First-principles data

Calculations on Sc3MnGa3 in C2/m with r2SCAN meta-GGA yield a scandium 3d occupation number per atom of 1.7, a mean energy of the filled scandium 3d states measured from the Fermi level of -1.38 eV, a manganese 3d occupation number per atom of 5.6, a mean energy of the filled manganese 3d states measured from the Fermi level of -2.90 eV, a gallium 4s occupation number per atom of 1.2 and a mean energy of the filled gallium 4s states measured from the Fermi level of -6.46 eV. With HSE06+D3(BJ), we obtain for Tl3Ga3SeS2Te3 in #1 a calculated direct gap Eg,dir of 0.976 eV. Calculations on CaCO3 in #2 with r2SCAN meta-GGA yield a net magnetization of 0.00 Bohr magnetons per atom. With r2SCAN+rVV10, we obtain for non-crystalline Hf18.4Si8.3Al8O65.3 (remark: a learned potential made the glass) a harmonic phonon specific heat at 500 K of 0.446 J/(g K) and a harmonic phonon specific heat at 600 K of 0.466 J/(g K). With r2SCAN+rVV10 with HSE06 band edges, we obtain for the H interstitial in β-KBiS2 a trap level Et − Ev (1+/1-) of 1.89 eV and a trap depth Ec − Et (1+/1-) of 0.25 eV. Calculations on C5H8N4O in #14 with r2SCAN+rVV10 shifted to the HSE06 gap yield a static index of refraction (electronic only) of 1.69, an electronic contribution to the dielectric constant of 2.85, a refractive index n (λ = 589 nm) of 1.72, a long-wavelength refractive-index anisotropy of 0.299, a birefringence Δn at 589 nm of 0.322 and an Abbe coefficient of 32. With r2SCAN meta-GGA, we obtain for NbIr(111) in #51 a surface energy per unit area of 2.53 J m-2. Calculations on Zr3Te2 in I4/mmm with r2SCAN+rVV10 yield an interlayer slip barrier per unit area of 7.88 meV/Å² and an interlayer sliding barrier (at the harder gap if there are two) of 7.88 meV/Å². Calculations on YCoSn3 in #65 with r2SCAN meta-GGA yield a closest Co–Sn contact distance of 2.41 angstrom and a closest Y–Sn contact distance of 3.29 angstrom. With r2SCAN+rVV10 with HSE06 band edges, we obtain for a K-on-Ba substitution in BaAu2SnS4 in #20 (in the growth that favours it most) a ΔHf (EF = E_VBM + Eg/2) of -0.18 eV. Calculations on PdS2O5 in #15 (-1.2% biaxial strain in the (010) plane) with r2SCANh yield a calculated E_gap of 1.87 eV. With r2SCAN+rVV10, we obtain for CaAu2SiTe4 in I222 an electron effective mass along b of 0.33 m_e, an electron effective mass along c of 0.39 m_e and an electron effective mass along a of 0.42 m_e. Calculations on Nb5WMn4(101) in #123 (12.0 Å film) with GGA-PBEsol yield a surface energy per unit area of 3.13 J m-2. Calculations on C18H18Cu3N18Na2O6 in #2 with r2SCAN+rVV10 yield an electron DOS effective mass of 10 m_e, an effective density of states for electrons at room temperature of 8.1e+20 cm^-3, a CB1–CB2 separation within the CBM spin channel of 0.00 eV, an energy separation to the opposite-spin conduction band minimum of 1.07 eV, a hole effective mass mh* of 7.0 m_e and an in-plane hole effective mass m*h,∥ of 10 m_e. Calculations on CaPd5Si3 in #62 with r2SCAN meta-GGA yield a volume per atom of 15.8 Å3/atom. With AM05, we obtain for Ca3AlO in Pm-3m (-1% uniaxial strain along [110]) (remark: doubtful: the k-mesh, or the interpolation on it, may be too coarse) a volume per atom of 22.0 Å3/atom. Calculations on RbCdInF6 in P312 with SevenNet-l3i5 (machine-learned potential) yield a C44 of 10.00 GPa, a ν_VRH of 0.325, a longitudinal wave speed cL in a polycrystal of 3.217 km s⁻¹, an aggregate shear-wave velocity VS of 1.639 km s⁻¹ and a θD from elastic constants of 201.0 K. When GeSb2Te4 (R-3m) is measured, the Debye temperature is 164 K (trigonal layered septuple-layer structure with Ge/Sb site disorder, single crystal, calorimetric, low-temperature heat capacity fit). Calculations on rhombohedral GeSb2Te4 with r2SCAN+rVV10 yield a K/G of 1.38, a longitudinal sound velocity of 3.22 km s⁻¹, a transverse sound velocity of 1.96 km s⁻¹, a mean acoustic wave velocity of 2.16 km s⁻¹, a TD of 205 K and a κL,min of 0.40 W/mK. Calculations on Mg3Cd2ZnTe6 in P-4m2 with PBEsol+D3 yield a hole conductivity effective mass (directional harmonic mean) of 0.302 m_e. Calculations on Rb3HTe in #221 with r2SCAN+rVV10 yield an average electron effective mass of 0.44 m_e. With r2SCAN meta-GGA, we obtain for CsRbTcO4 in #11 a Curie–Weiss temperature of -2.0 K. Calculations on Sr2CaZn9 in #166 with r2SCAN meta-GGA yield a mean Bader charge on strontium atoms of 1.24 e, a mean Bader charge on calcium atoms of 1.37 e and a mean Bader charge on zinc atoms of -0.43 e. With r2SCAN shifted to the HSE06 gap, we obtain for SrGeS2 in #26 a static index of refraction (electronic only) of 2.82, an electronic contribution to the dielectric constant of 7.94, a refractive index n (λ = 589 nm) of 3.08, a long-wavelength refractive-index anisotropy of 0.527, a birefringence Δn at 589 nm of 1.007 and a direct absorption onset at α = 1 μm⁻¹ of 1.41 eV. Calculations on Pt substituting for Ag in AgInSe2 in R-3m (1 in 7) with HSE06 hybrid DFT yield a N(E) within ~0.4 eV of EF of 0.228 states/eV per atom. Calculations on CuAu5Se3 in P1 with r2SCAN+rVV10 yield a volume per atom of 20.8 Å3/atom. Calculations on YbPtSn in #189 with r2SCAN meta-GGA yield a Drude plasma energy ħΩ_p of 3.09 eV, an rms Fermi velocity ⟨v_F²⟩^(1/2) of 2.73 ×10⁵ m/s, a bulk resistivity × electron mean free path of 15.4 ×10⁻¹⁶ Ω m², a lowest Drude plasma frequency of 2.80 eV, a maximum Drude plasma frequency of 3.61 eV and a best-axis ρλ of 12.1 ×10⁻¹⁶ Ω m². Calculations on conduction electrons in chalcopyrite CdGeP2 with r2SCAN with spin–orbit coupling yield a Seebeck coefficient (1e+18 cm⁻³ doping, 600 K) of -366 μV K⁻¹, a Seebeck coefficient (1e+19 cm⁻³ doping, 600 K) of -221 μV K⁻¹, a Seebeck coefficient (1e+20 cm⁻³ doping, 600 K) of -176 μV K⁻¹ and a Seebeck coefficient (1e+21 cm⁻³ doping, 600 K) of -93 μV K⁻¹. With r2SCAN meta-GGA, we obtain for BiMgTeO6 in #163 a closest Te–O contact distance of 1.93 angstrom, a closest Mg–O contact distance of 2.06 angstrom and a closest Bi–O contact distance of 2.27 angstrom. Calculations on C3H5NTe2 in P-1 (on the lattice of C3H5NSe2) with rVV10 (remark: without LO-TO splitting) yield a highest optical phonon frequency at Γ of 3065 1/cm. Calculations on CoNi2Si4 in #166 (on the lattice of PtNi2Si4) with r2SCAN meta-GGA yield an average distance from each atom to its closest neighbor of 2.347 angstrom and an average of the 8 shortest interatomic distances from the Co site of 2.394 angstrom. With r2SCAN with HSE06 band edges, we obtain for interstitial Ta in M'-LuTaO4 a zero-phonon energy for hole capture at a centre of charge +4 of 3.01 eV, a relaxation energy for hole capture in charge state +4 of 1.28 eV, an avg. phonon energy (h⁺ capture at q = +4) of 57 meV, a lower-bound estimate of the Huang–Rhys parameter S for hole trapping in charge state +4 of 22.4 and an Eem (radiative h⁺ capture, initial charge +4) of 1.74 eV. Calculations on CaIn2Sb in #123 (at 4.5 GPa) with HSE06 hybrid DFT yield a volume per atom of 24.8 Å3/atom.